DFT results

At the rev-vdW-DF2 level, r-boron nitride (space group R3m, #160) ((0001) in-plane biaxial strain of +1%) (remark: without LO-TO splitting) shows a highest zone-center phonon frequency of 1289 cm⁻¹. When unstrained BN (rhombohedral, ABC stacking, R3m) is measured, the highest zone-centre phonon is 1366 cm⁻¹ (powder, Raman spectroscopy).
At the DFT-r2SCAN level, cubic potassium hexafluorogermanate shows an elastic Debye temperature of 256.0 K.
According to DFT-r2SCAN, a self-trapped hole polaron in hexagonal dysprosium oxide has a trapping energy of 0.34 eV, a level above valence band of 1.31 eV, a distortion energy of 0.97 eV and a hopping barrier of 0.20 eV.
At the r²SCAN+rVV10 level, monoclinic Tl2InGaI4 (space group P2/m, #10) shows an energy above hull of 76 meV/atom, a cohesive energy of 2.55 eV/atom, a density of 5.74 g/cm³ and a formation energy with spin-orbit coupling of -0.479 eV/atom.
According to DFT-r2SCAN, Dy3NS3 (space group Pnma) has a hole mass (along c) of 0.82 m_e, a hole mass (along a) of 2.2 m_e and a hole mass (along b) of 2.2 m_e.
According to r²SCAN+U+rVV10, Mo2NCl8 (space group P2/c) has an elastic constant (C44) of 5.5 GPa, an elastic constant (C55) of 9.2 GPa, an elastic constant (C66) of 7.0 GPa, an elastic constant (C15) of -0.6 GPa, an elastic constant (C25) of -1.2 GPa and an elastic constant (C35) of -1.1 GPa.
According to r²SCAN+rVV10, monoclinic K2Pb3Br8 (space group C2/m, #12) has a volume of 39 Å³ per atom.
At the DFT-r2SCAN level, Sr2CaAg3 (space group P-3m1) shows an interband ε2 (3 eV) of 5.4 and an interband ε2 (5 eV) of 3.2.
At the DFT-HSE06 level, a selenium vacancy defect (Vac_{Se}) in orthorhombic Ge4Se9 (space group Pca21, #29) (crystallographic site 4a located at 0.15, 0.3, 0.09) (remark: further charges may be stable) shows a zero phonon line (hole capture at charge -1) of 1.96 eV, a relaxation energy (hole capture at charge -1) of 0.71 eV, a mean phonon energy (hole capture at charge -1) of 15 meV, a lower bound on the Huang Rhys factor (hole capture at charge -1) of 48.3, a classical barrier to nonradiative capture (hole capture at charge -1) of 0.55 eV and an emission peak if radiative (hole capture at charge -1) of 1.25 eV.
According to r²SCAN + spin-orbit coupling, conduction electrons in monoclinic La2O(CN2)2 (space group C2/c, #15) has a Seebeck coefficient at 600 K (doping 1e+18 per cm³) of -716 μV/K, a Seebeck coefficient at 600 K (doping 1e+19 per cm³) of -517 μV/K, a Seebeck coefficient at 600 K (doping 1e+20 per cm³) of -321 μV/K and a Seebeck coefficient at 600 K (doping 1e+21 per cm³) of -139 μV/K.
At the r²SCANh level, hexagonal Pt2B (space group P63/mmc, #194) shows a net magnetic moment of 0.1 μB per atom.
At the DFT-PBEsol level, rhombohedral Mg2Zn2S3Te (space group R3m, #160) shows a shear modulus (Hill average) of 17.34 GPa, a Young's modulus (Hill average) of 47.24 GPa, an elastic constant C11 of 90.48 GPa, an elastic constant C12 of 40.55 GPa and an elastic constant C13 of 36.07 GPa.
According to mBEEF, a neutral zinc vacancy defect (Vac_{Zn}) in tetragonal MgCd2ZnSe4 (space group P-42m, #111) (32-atom supercell, referenced to the pure elements) (remark: doubtful: it includes the strain energy of another functional's geometry) has a formation energy of 4.0 eV.
At the a dielectric-dependent hybrid + spin-orbit coupling level, the KTaO3/K0.5Ag0.5Ta0.5Nb0.5O3 heterojunction, coherently strained to (001)-oriented NdScO3 (remark: this method failed a lab check: barrier for electrons) shows an electron barrier from the first layer into the second of -0.298 eV.
According to mBEEF, Ba2MgO3 (space group Immm) has a volume of 17 Å³ per atom.
At the DFT-r2SCAN level, TiNb2Ge6 (space group C222) shows a lattice constant a of 4.947 Å, a lattice constant b of 8.593 Å and a lattice constant c of 6.782 Å.
According to DFT-HSE06, monoclinic Lu2Te4O11 (space group C2/c, #15) has a theoretical band gap of 4.6 eV.
At the DFT-HSE06 level, an interstitial aluminum atom (Al_{i}) in glassy Y2O3 (average over sites) (remark: this method failed its lab check; a learned potential made the glass) shows a transition level above valence band (+3/+2) of 4.39 eV, a transition level below conduction band (+3/+2) of 0.77 eV, a transition level above valence band (+2/+1) of 3.66 eV, a transition level below conduction band (+2/+1) of 1.49 eV, a transition level above valence band (+3/+1) of 4.03 eV and a transition level below conduction band (+3/+1) of 1.13 eV.
At the HSEsol level, the (10-10) facet of trigonal In2Sn7 (space group P-31m, #162) (t_film = 19.7 Å) shows a theoretical band gap of 0.0 eV.
According to rev-vdW-DF2, InGeSbS (space group P3m1) has a formation energy of -0.2 eV per atom.
According to TM, monoclinic Ti2Ge2O7 (space group C2/m, #12) (constrained to the Ti2Si2O7 lattice) has a theoretical band gap of 0.0 eV.
At the HSE12s level, B5N4As (space group I-4) (on the lattice of B5N4P) shows a theoretical band gap of 4.3 eV.
At the CCSD(T) embedded in RPA+ level, Al_{i} migration in gallium nitride (charge state +1) (remark: this method missed its lab check) shows a migration barrier (within the (0 0 1) plane) of 1.49 eV.
At the DFT-r2SCAN level, Nd3Co11B4 (space group P6/mmm) shows a mean Bader basin volume (Nd) of 17.0 Å³, a mean Bader basin volume (Co) of 12.3 Å³ and a mean Bader basin volume (B) of 8.5 Å³.
At the MS-B86bl level, titanium-site tantalum (Ta_{Ti}) in trigonal Hf2TiSiC4 (space group P3m1, #156) (1 out of 4) shows a substitution energy of 0.4 eV.
At the r²SCAN shifted to the HSE06 gap level, tetragonal GdDyZn2As2O2 (space group P4mm, #99) shows a refractive index at long wavelengths of 3.03, an electronic permittivity of 9.16, a refractive index at 589 nm of 3.43, a birefringence at long wavelengths of 0.170, a birefringence at 589 nm of 0.341 and an onset of direct absorption at 1 per μm of 2.28 eV.
According to r²SCAN+rVV10, orthorhombic CsLaCdTe3 (space group Cmcm, #63) has an elastic constant (C11) of 46.0 GPa, an elastic constant (C12) of 13.1 GPa, an elastic constant (C13) of 9.3 GPa, an elastic constant (C22) of 23.1 GPa, an elastic constant (C23) of 9.1 GPa and an elastic constant (C33) of 55.3 GPa.
According to r²SCAN+rVV10, the (0001) facet of hexagonal GeSi3C4 (space group P63mc, #186) (remark: may be polar) has a surface energy of 4.0 J/m².
According to DFT-r2SCAN, tetragonal Mg3Ag2In (space group P4/mmm, #123) has a width of hyperbolic range of 0.00 eV and a mean interband ε2 from 800 to 2500 nm of 45.
According to DFT-r2SCAN, trigonal Rh2PtIn3 (space group P-3m1, #164) has a states at the Fermi level of 0.50 per eV per atom.
At the DFT-r2SCAN level, tetragonal La2ZnGa4Al3 (space group P-4m2, #115) shows a colour CIELAB (L*) of 82, a colour CIELAB (a*) of 1, a colour CIELAB (b*) of -1 and a colour CIELAB (C*) of 1.
According to DFT-HSE06, monoclinic RbHgIF2 (space group P21/m, #11) has a theoretical least direct gap of 3.34 eV, a theoretical band gap with spin-orbit coupling of 3.01 eV and a theoretical least direct gap with spin-orbit coupling of 3.01 eV.